First-principles data

Compound; Space group; System; Functional; Remark; Result; measured
Ra2MnPoO6; Fm-3m; -; r2SCAN+U; -; formation energy -2.18 eV/atom; -
NbW2CN2; #187; -; PET-OMat-S (machine-learned potential); -; volume 10.7 Å³/atom; -
tetragonal calcium dicarbide; -; uniaxial strain ∥ [110]: +0.5%; r2SCAN; -; "lattice constant a 3.880 Å; lattice constant c 6.404 Å; density 2.208 g/cm³; mean distance to the nearest neighbour 1.694 Å; shortest distance from Ca to its first shell of neighbours 2.575 Å; longest distance from Ca to its first shell of neighbours 2.822 Å"; "unstrained CaC2 (C11 tetragonal, I4/mmm): a = 3.87, c = 6.37 Å; unstrained CaC2 (I4/mmm): density = 2.22 g/cm³ (specific gravity)"
MnVN; #109; -; the learned potential PET-OMATPES, at its own relaxed structure and not DFT's; -; "volume in a learned potential, at its own relaxed structure 11.23 Å³ per atom; formation energy in a learned potential, at its own relaxed structures -0.699 eV per atom; energy above rivals in a learned potential, at its own relaxed structures 183 meV per atom"; -
CN2S2Cl2; Pbca; -; r2SCAN+D4; -; volume 19.4 Å³/atom; -
GaAlO3; #148; (11-20) face, 4.9 Å thick layer; PBE; -; "mean distance to the nearest neighbour 1.846 Å; distance between the film's outermost nuclei 4.257 Å; shortest distance between two atoms 1.765 Å"; -
CaMoO4; Cmcm; -; r2SCAN; -; computed band gap 4.62 eV; CaMoO4 (tetragonal scheelite, I41/a): band gap = 3.79 eV (powder, UV-vis diffuse reflectance)
CuAl3; #139; -; PBEsol; without LO-TO splitting; highest zone-center phonon 344 cm-1; -
RuZr3N4; #139; -; r2SCAN; -; lowest optical phonon at the zone centre (negative if imaginary) -99.14 cm⁻¹; -
CrV2I6; C2/m; -; r2SCAN+U+rVV10; -; "density 5.13 g/cm³; energy above competing phases 11 meV/atom"; -
NaBaSb; P63/mmc; -; r2SCAN+rVV10; -; "density-of-states mass of the holes 0.281 mₑ; holes' distance to the next band at their edge 0.41 eV; contrast between the electrons' and the holes' directions 6.2; mean mass of the heavier carrier 0.34 mₑ"; -
Sc3CuO; #167; -; r2SCAN+rVV10; -; volume 15.8 Å³/atom; -
Bi2HfO4Te; P4/mmm; -; r2SCAN; -; formation energy -1.91 eV/atom; -
wurtzite zinc monosulfide; #186; uniaxial strain ∥ [0001]: +1%; PET-OMat-S (machine-learned potential); -; lowest optical phonon at the zone centre (negative if imaginary) 75.79 cm⁻¹; -
Co2Mn3O8; #166; -; r2SCAN; -; "density 5.14 g/cm³; energy above competing phases 71 meV/atom; cohesive energy 4.95 eV/atom"; Co2Mn3O8 (orthorhombic, Pmn21): density = 5.13 g/cm³
PrRh2IrB2; #65; -; r2SCAN+rVV10, from the Fermi surface; -; mean plasma frequency 4.75 eV; -
CdAlCl4; #147; -; HSE06; -; computed least direct gap 4.06 eV; -
Zr2CSe MAX phase; -; -; phonons alone in PBEsol, at 300 K; -; mean free path of electrons at 300 K 25.5 nm; -
ordered Ta0.75Nb0.25C; #123; -; r2SCAN; -; lowest optical phonon at the zone centre (negative if imaginary) 118.0 cm⁻¹; -
Rb3Au3P2; R-3m; temperature: 600, doping: 19; a relaxation time of 10 fs in PBEsol; -; "peak power factor with electrons at 600 K for 10 fs 41.5 μW/(cm K²); peak power factor with holes at 600 K for 10 fs 31.1 μW/(cm K²)"; -
Cs2NaMnO4; #11; -; r2SCAN+U; the magnetic order is undecided; "largest atomic moment 1.54 μB; magnetisation 0.15 T; lead of parallel spins over the best other order 0.0 meV per magnetic atom"; -
P4O7S; #11; -; r2SCAN+rVV10; -; volume 13.6 Å³/atom; -
fluorite cadmium difluoride; #225; (001) biaxial strain, ε = +0.8%; HSE06@PBE; -; computed smallest direct gap 5.568 eV; unstrained CdF2 (Fm-3m): smallest direct gap = 8.4 eV
NaCd4As3; #123; -; r2SCAN; -; "density 5.66 g/cm³; cohesive energy 1.97 eV/atom; states at Fermi level 0.002 per eV per atom"; -
CsCl-type YZn; -; -; r2SCAN; -; "electron-phonon coupling constant λ 0.568; electrons' mean free path at 300 K 3.082 nm"; -
Li5MoNAs2; P4/mmm; -; r2SCAN; -; "elastic constant C33 288.4 GPa; elastic constant C44 57.11 GPa; Poisson's ratio (Hill average) 0.221; longitudinal speed of sound in a polycrystal 6.025 km/s; transverse speed of sound in a polycrystal 3.604 km/s; elastic Debye temperature 498.6 K"; -
K3GdCu2S4; R-3m; -; r2SCAN; -; magnetic moment 0.00 μB/atom; -
B1 rubidium chloride; -; -; PBEsol; -; "shear modulus (Hill average) 8.44 GPa; Young's modulus (Hill average) 21.67 GPa; elastic constant C11 39.37 GPa; elastic constant C12 5.39 GPa; elastic constant C44 5.07 GPa"; shear modulus = 7.61 GPa (rock salt, 298 K, Hill average from single-crystal stiffnesses, ultrasonic pulse), Young's modulus = 21 GPa (cubic, polycrystal, 293 K), C11 = 36.1 GPa (single crystal, 300 K), C12 = 6.2 GPa (cubic, 298 K), C44 = 4.68 GPa (cubic, single crystal, 300 K)
LiPaN2; I41/amd; -; r2SCAN; -; "density 7.93 g/cm³; energy above competing phases -194 meV/atom; cohesive energy 5.99 eV/atom"; -
Li7Fe4O12; #1; -; r2SCAN+U; -; "largest atomic moment 3.27 μB; magnetisation 0.00 T; lead of parallel spins over the best other order -39 meV per magnetic atom"; -
ordered In0.2Ga0.8P; #160; -; PET-OMat-S (machine-learned potential); -; "shear modulus (Hill average) 43.62 GPa; Young's modulus (Hill average) 108.7 GPa; elastic constant C11 134.5 GPa; elastic constant C12 41.46 GPa; elastic constant C13 34.53 GPa; elastic constant C33 151.7 GPa"; -
CsZnInTe3; #31; -; r2SCAN; -; "density 5.03 g/cm³; energy above competing phases 101 meV/atom; cohesive energy 2.61 eV/atom"; -